Computed values

Ca2ScAsO6 [R-3]
functional: HSE06
computed direct band gap: 5.59 eV
crystal density: 4.40 g/cc

cubic beryllium carbide [No. 225], at 15 GPa
functional: PBEsol
lowest zone-center optical phonon frequency (negative if imaginary): 734.8 1/cm
direction-averaged lattice contribution to the thermal conductivity at 300 K: 159.0 W/(m·K)
mean κ<sub>lat</sub> of the monoisotopic crystal at T = 300 K: 161.7 W/(m·K)
measured: Be2C (CaF2 type, Fm-3m) at ambient pressure: thermal conductivity = 21 W/(m K)

cubic RbPdBi [No. 198]
functional: r2SCAN+rVV10
magnetic moment: 0.00 Bohr magnetons per atom

tetragonal K<sub>2</sub>MnAsCl [No. 129]
functional: HSE06
computed energy band gap: 1.61 eV

rhombohedral Li<sub>3</sub>NiH<sub>6</sub> [No. 166]
functional: r2SCAN
magnitude of the spin polarisation P at the Fermi energy: 0.0 %

ilmenite cadmium metastannate [No. 148]
functional: PET-OMAD-S (machine-learned potential)
G<sub>VRH</sub>: 41.25 GPa
E<sub>Hill</sub>: 112.6 GPa
elastic constant C<sub>11</sub>: 248.0 GPa
elastic constant C<sub>12</sub>: 134.6 GPa
elastic constant C<sub>13</sub>: 93.24 GPa
elastic constant C<sub>33</sub>: 161.1 GPa

Sr4HfZrTi2O12 [I4/mmm]
functional: vdW-DF-C09
electron effective mass m*: 0.61 m_e

monoclinic yttrium niobate [No. 13], gap: HSE06, wavelength: 589, thickness: 500
functional: r2SCAN with independent particles and HSE06's gap
ion-clamped dielectric constant within the independent-particle approximation (IPA): 4.42

fluorite-type lanthanum dihydride [No. 225], at 10 GPa
functional: PBE
density of states within about 0.2 eV of the Fermi energy: 0.286 states/eV per atom
mean magnitude of the group velocity on the Fermi surface: 5.523 10⁵ m/s

diamond (carbon), at 8 GPa
functional: PBEsol
volume per atom: 5.5 Å3/atom
measured: C (Fd-3m) at ambient pressure: volume = 5.67 Å³/atom (313 K, diffraction)

Na2HfWO6 [R-3]
functional: a calculation of effective masses (r2SCAN on HSE06's structure, without spin-orbit coupling)
direction-averaged hole mass: 4.10 m_e
conduction-band density of states effective mass: 3.57 m_e
minimum directional electron effective mass: 0.56 m_e
effective electron mass m<sub>n</sub>* in the direction of largest mass: 0.60 m_e
splitting between the lowest and next conduction bands at the conduction band minimum: 1.59 eV
hole density-of-states effective mass: 15.75 m_e

breithauptite (nickel antimonide), +3% uniaxial strain along [0001], other dimensions held
functional: WC
density of states within about 0.2 eV of the Fermi energy: 0.499 states/eV per atom
mean magnitude of the group velocity on the Fermi surface: 6.306 10⁵ m/s

hexagonal HfTaNi<sub>6</sub> [No. 187]
functional: PBEsol
lattice parameter along the a axis: 5.130 Å
lattice parameter c: 4.251 Å
crystal density: 12.20 g/cc
average nearest-neighbor distance ⟨d<sub>NN</sub>⟩: 2.493 Å
minimum first-shell coordination distance d<sub>min</sub> of Ta: 2.566 Å
distance from Ta to its farthest first-shell neighbor: 2.613 Å

potassium titanium molybdenum oxide K2TiMoO6 [P4mm, no. 99]
functional: r2SCAN
crystal density: 4.16 g/cc
cohesive energy: 5.44 eV per atom

tetragonal RuCuAl<sub>4</sub> [No. 97]
functional: PBEsol
remark: without LO-TO splitting
highest-frequency Γ mode without LO–TO splitting: 367 1/cm

orthorhombic lithium orthovanadate [No. 31]
functional: r2SCAN+rVV10
shear modulus: 36 GPa
E: 93 GPa

cubic Sr<sub>4</sub>Cl<sub>7</sub>F [No. 215]
functional: vdW-DF-C09
formation enthalpy: -2.97 eV per atom

B2 AuLu [Pm-3m]
functional: PBEsol
λ<sub>ep</sub>: 0.450
electron mean free path at 300 K: 6.295 nm

monoclinic CuNiS<sub>4</sub> [No. 14]
functional: r2SCAN
width of the hyperbolic energy window: 0.00 eV
CIELAB chroma C*<sub>ab</sub>: 11
lightness L*: 56
a* (CIE 1976 L*a*b*): 5
CIELAB yellow-blue coordinate b*: -10
solar absorption efficiency of a flat surface: 65 %

orthorhombic Ca<sub>2</sub>IrSi<sub>2</sub> [No. 71]
functional: r2SCAN
crystal density: 5.53 g/cc
cohesive energy: 4.91 eV per atom
total DOS at the Fermi energy: 0.456 per eV per atom

rhombohedral cadmium titanium oxide
functional: r2SCAN
crystal density: 5.85 g/cc
energy relative to competing phases: -27 meV per atom
cohesive energy: 5.40 eV per atom
measured: density = 5.8 g/cm³ (ilmenite)

zinc-blende mercuric sulfide
functional: PBE
volume per atom: 27.2 Å3/atom
measured: volume = 25.05 Å³/atom (diffraction)

orthorhombic Ti(CN<sub>2</sub>)<sub>2</sub> [No. 60]
functional: r2SCAN+D4
crystal density: 2.24 g/cc
energy relative to competing phases: 135 meV per atom

KFePtF6 [F-43m]
functional: r2SCAN+U
crystal density: 4.79 g/cc
energy relative to competing phases: 200 meV per atom

orthorhombic CdGeCS [No. 25], on the lattice of ZnGeCS
functional: PBEsol
lowest zone-center optical phonon frequency (negative if imaginary): 77.63 1/cm

tetragonal magnesium arsenide [No. 122]
functional: HSE06
computed energy band gap: 1.99 eV
measured: Mg3As2 (cubic, Ia-3): band gap = 2.6 eV

orthorhombic Rb<sub>2</sub>CoH<sub>5</sub> [No. 63]
functional: r2SCAN
formation enthalpy: -0.20 eV per atom

tetragonal Hf<sub>3</sub>Ni<sub>4</sub>Sb<sub>4</sub> [No. 121]
functional: r2SCAN
crystal density: 9.59 g/cc
energy relative to competing phases: -99 meV per atom
cohesive energy: 5.02 eV per atom

cubic CaCu<sub>3</sub>Rh<sub>4</sub>O<sub>12</sub> [No. 204]
functional: r2SCAN
magnetic moment: 0.05 Bohr magnetons per atom

orthorhombic cesium peroxide [No. 71]
functional: r2SCAN+rVV10
highest value of the Brillouin figure n⁷p²/(ρv): 205.2 10⁻⁹ m² s/kg
orientation-averaged dn/dp: 17.06 10⁻³ per GPa
maximum acousto-optic figure of merit M<sub>2</sub> for longitudinal waves: 22.9 10⁻¹⁵ s³/kg

hexagonal Ti<sub>2</sub>Mg [No. 194], on the lattice of Ti2Ga
functional: PBE
remark: doubtful
maximum site-projected spin moment: 0.247 μ_B

orthorhombic CuHgSBr [No. 33], temperature: 200
functional: Boltzmann equation in PET-MAD, on a structure that the potential relaxed and DFT didn't
average κ<sub>L</sub> at 200 K (MLIP, BTE): 0.54 W/(m·K)
MLIP-BTE lattice thermal conductivity κ<sub>L</sub> in the best-conducting direction at 200 K: 0.65 W/(m·K)
lattice thermal conductivity along the least conductive direction at 200 K (BTE, machine-learned potential): 0.43 W/(m·K)
ratio of largest to smallest principal lattice thermal conductivity at 200 K from the phonon Boltzmann equation with a machine-learnt potential: 1.49
average lattice thermal conductivity without isotope scattering at 200 K from the Boltzmann transport equation with a machine-learned interatomic potential: 0.54 W/(m·K)
mode-averaged relative phonon linewidth ⟨Γ/ω⟩ (MLFF + BTE, 200 K): 4.8 %